At the DFT (r2SCAN) level, Sc2NiP in Amm2 shows a magnetic moment per atom of 0.00 μB per atom.

According to r2SCAN+rVV10, Li2AmBr6 in P-31m has a magnetic moment per atom of 0.00 μB per atom.

At the PBEsol+SOC level, Co2PtNi in P4/mmm shows a magnetic moment per atom of 1.13 μB per atom.

At the DFT (r2SCAN) level, Sr2FeO3S in P4/nmm shows a magnetic moment per atom of 0.57 μB per atom.

According to DFT (r2SCAN), Rb3Ac3PuO8 in R-3m has a magnetic moment per atom of 0.27 μB per atom.

At the hybrid DFT (HSE06) level, perovskite GdTiO3 shows a magnetic moment per atom of 1.20 μB per atom. Measurements on it find a saturation moment per atom of 1.2 μB (single crystal, magnetometry).

According to DFT (PBEsol), Ta2NbWMo2N4 in Amm2 has a magnetic moment per atom of 0.00 μB per atom.

At the DFT (r2SCAN) level, ScNi2Pd4 in Cmmm (remark: the magnetic order is undecided) shows a magnetic moment per atom of 0.26 μB per atom.

At the r2SCAN+U level, Sr3Fe2ScO9 in P-3m1 shows a magnetic moment per atom of 0.47 μB per atom.

At the r2SCAN+rVV10 level, 2H-WS2 in P6_3/mmc shows a magnetic moment per atom of 0.00 μB per atom.

At the r2SCAN+rVV10 level, MgSb2SiTe6 in R-3m shows a magnetic moment per atom of 0.00 μB per atom.

At the r2SCAN+rVV10 level, Sr2MnO3 in Immm (+1% [010] uniaxial strain, lateral dimensions fixed) shows a magnetic moment per atom of 0.59 μB per atom.

According to DFT (r2SCAN), ZrPtSn in F-43m has a magnetic moment per atom of 0.00 μB per atom.

According to r2SCAN+rVV10, Ga2Sn2O5 in Cccm has a magnetic moment per atom of 0.00 μB per atom.

According to DFT (r2SCAN), Mg6Pd5HfBr36 in C2 has a magnetic moment per atom of 0.00 μB per atom.

At the r2SCAN+rVV10 level, VTe4 in P4/nbm shows a magnetic moment per atom of 0.00 μB per atom.